r2SCAN meta-GGA gives Sr2Fe(CN)2 (space group Amm2) a formation energy of -0.4 eV per atom.
DFT (PBE) predicts that Mg6BiSb3 (space group Cm) has a formation energy of -0.3 eV per atom.
r2SCAN meta-GGA gives ytterbium monoxide (YbO) (space group Fm-3m) a formation energy of -3.2 eV per atom.
DFT (PBE) predicts that LaIr2Sn2 (space group P4/nmm) has a formation energy of -0.6 eV per atom.
r2SCAN+rVV10 predicts that Cs2Pt3Po4 (space group Fmmm) has a formation energy of -0.5 eV per atom.
r2SCAN meta-GGA predicts that CaLuRu2B4 (space group P2_1/m) has a formation energy of -0.5 eV per atom.
r2SCAN+rVV10 gives AgAuSe (space group Pbcm) a formation energy of 0.0 eV per atom.
r2SCAN+U gives sodium orthovanadate (Na3VO4) (space group Pmn2_1) a formation energy of -2.3 eV per atom. In the lab, Na3VO4 (phase not stated) shows a formation enthalpy of -420 kcal/mol (298 K).
r2SCAN meta-GGA gives B2 NiGa a formation energy of -0.4 eV per atom. In the lab, NiGa (Pm-3m) shows a formation enthalpy of -89.81 kJ/mol (powder, 298 K, direct synthesis calorimetry).
r2SCAN+U gives Li2MnF4 (space group Aea2) a formation energy of -3.0 eV per atom.
vdW-DF-C09 gives Ti2VCN2 (space group I4/mmm) (remark: doubtful: it includes the strain energy of another functional's geometry) a formation energy of -1.7 eV per atom.
r2SCAN meta-GGA gives Ce2Rh3PtSi4 (space group Ibam) a formation energy of -1.1 eV per atom.